Computed values

crystal; space group; system; theory; result; measured
YAg2ScO4; P-3m1, No. 164; holes; HSE06 + spin-orbit coupling; "highest power factor normalised by the relaxation time at room temperature 39 ×10¹⁰ W/(m K² s); highest power factor normalised by the relaxation time at 600 K 64 ×10¹⁰ W/(m K² s); highest power factor normalised by the relaxation time at 900 K 79 ×10¹⁰ W/(m K² s)"; -
V; Im-3m, No. 229; -; PET-OMat-S (machine-learned potential); average volume per atom 13 Å³/atom; volume 13.73 Å³/atom (diffraction)
C20H10F2N2O2; P-1, No. 2; -; r²SCAN+rVV10; "EFG Vzz (O) 17.9 ×10²¹ V/m²; asymmetry parameter η of the O EFG tensor 0.80; magnitude of CQ(O) 11.1 MHz; highest O NQR frequency 3.03 MHz; EFG Vzz (N) -7.83 ×10²¹ V/m²; asymmetry parameter η of the N EFG tensor 0.17"; -
ordered Sn0.5Ge0.5Se; P213, No. 198; -; r²SCANh, of the electrons alone, at long wavelengths; "optical refractive index 3.321; birefringence δ 0.000"; -
TiSnO3; P21/m; O vacancy, site 2e at 0.81 0.25 0.33, in the growth that favours it most; r²SCAN+rVV10 with HSE06 band edges; energy of defect formation with the Fermi level at the gap centre 2.01 eV; -
Lu2Rh2O7; Fd-3m, No. 227; -; r²SCAN; "Lu 5d orbital occupancy per atom 1.1; occupied Lu 5d band center relative to the Fermi level -4.15 eV; Lu 4f orbital occupancy per atom 14; occupied Lu 4f band center relative to the Fermi level -3.03 eV; Rh 4d orbital occupancy per atom 6.9; occupied Rh 4d band center relative to the Fermi level -3.15 eV"; -
Cu2VO5; P21/c, No. 14; (100) slab; r²SCAN+U+rVV10; surface formation energy 0.7 J m⁻²; -
GdSI; Pmmn; -; r²SCAN+rVV10; exfoliation energy 11.6 meV/Å^2; -